Simulation summary

DFT-r2SCAN run on monoclinic Sr6AlRu2O12 (space group C2/m, monoclinic) finished: largest sphere-integrated spin magnetisation = 1.30 μB
DFT-r2SCAN run on tetragonal Cr2Pd9Sb (space group P4/mmm, tetragonal) finished: largest sphere-integrated spin magnetisation = 3.43 μB
DFT-r2SCAN run on orthorhombic VRuAs (space group Pnma, orthorhombic) finished: largest sphere-integrated spin magnetisation = 1.82 μB, average spin splitting within 1 eV below the valence band maximum = 0.038 eV, average spin splitting within 1 eV above the conduction band minimum = 0.059 eV, energy of the lowest competing magnetic order relative to the lowest altermagnetic order = 22 meV per magnetic atom
DFT-r2SCAN run on orthorhombic Mn3C2 (space group Pnma, orthorhombic) finished: largest sphere-integrated spin magnetisation = 2.71 μB, energy of the lowest competing magnetic order relative to the lowest altermagnetic order = -19 meV per magnetic atom
DFT-r2SCAN run on cubic Li4MnH6 (space group Im-3m, cubic) finished: largest sphere-integrated spin magnetisation = 0.76 μB
r2SCAN+U run on monoclinic sodium nickel carbonophosphate (space group P2_1/m, monoclinic) finished: largest sphere-integrated spin magnetisation = 1.71 μB
DFT-r2SCAN run on monoclinic manganese thiochromite (space group C2/m, monoclinic) finished: largest sphere-integrated spin magnetisation = 4.23 μB [lab value: MnCr2S4 (Fd-3m): ordered moment 4.7 μB (powder, for Mn, 4.2 K, neutron diffraction)]
DFT-r2SCAN run on cubic HfCoRhAl (space group F-43m, cubic) finished: largest sphere-integrated spin magnetisation = 1.37 μB
r2SCAN+rVV10 run on monoclinic Tl5PuTe4 (space group C2/m, monoclinic) finished: largest sphere-integrated spin magnetisation = 4.99 μB
DFT-r2SCAN run on tetragonal FeCuGe4 (space group I4/mcm, tetragonal) finished: largest sphere-integrated spin magnetisation = 1.32 μB
DFT-r2SCAN run on orthorhombic Y6Co2Ag (space group Immm, orthorhombic) finished: largest sphere-integrated spin magnetisation = 1.11 μB
DFT-r2SCAN run on TaFe6P4 (space group P-6m2) finished: largest sphere-integrated spin magnetisation = 2.06 μB